## Al<sub>4</sub>TeS<sub>3</sub> [Cm, monoclinic]
r2SCAN+D3(BJ)-ATM results
highest zone-centre vibration of the computed cell: 480.3 cm⁻¹
energy of mixing from AlTe and AlS in the P-3m1 structure: 45.94 meV/atom

## Mo<sub>2</sub>CoRu [I4/mmm, tetragonal]
r²SCAN results
Neel temperature: 186 K
mean field temperature: 221 K

## L12 Ni3Pd [Pm-3m]
PBEsol results
net magnetic moment: 0.58 μB/atom
lab value: Ni0.75Pd0.25 (alloy, Fm-3m): saturation moment per atom 0.59 μB

## CoB [I4<sub>1</sub>/amd, tetragonal]
r²SCAN results
magnetisation: 0.23 T
spin polarisation at Fermi level: -26 %

## Pt<sub>2</sub>SnSb [Pmma, orthorhombic]
r²SCAN results
nearest neighbours (Pt–Pt): 2.75 Å
nearest neighbours (Pt–Sb): 2.75 Å
nearest neighbours (Pt–Sn): 2.76 Å

## CrPaTaO<sub>6</sub> [C2/c, monoclinic]
r2SCAN+U results
calculated band gap: 1.87 eV

## RbAuSe<sub>2</sub> [P4/mbm, tetragonal]
WC results
hole mass (harmonic mean over directions): 4.211 m_e

## SiSeS [P2<sub>1</sub>/c, monoclinic], at 300 K
r2SCAN+rVV10 results
frequency below which heat is carried (50%): 44 cm-1
frequency below which heat is carried (90%): 181 cm-1

## Fm-3m Ag(100) on Pnma SrZnO2(101), fit 2
r2SCAN+rVV10 results
remark: this method failed a lab check: work of separation
work of separation: 0.936 J/m²

## Rb2Sc2USe6 [C2/m]
r2SCAN+rVV10 results
field gradient Vzz (Rb): -5.46 ×10²¹ V/m²
field gradient's asymmetry (Rb): 0.06
quadrupole coupling size (Rb): 17.6 MHz
highest NQR line (Rb): 8.82 MHz
field gradient Vzz (Sc): 0.151 ×10²¹ V/m²
field gradient's asymmetry (Sc): 0.25

## SrLaNi8B2 [P6/mmm]
r²SCAN results
formation energy: -0.30 eV/atom

## CaYPd<sub>5</sub>Si<sub>2</sub> [P4/mmm, tetragonal]
r²SCAN results
formation energy: -0.86 eV/atom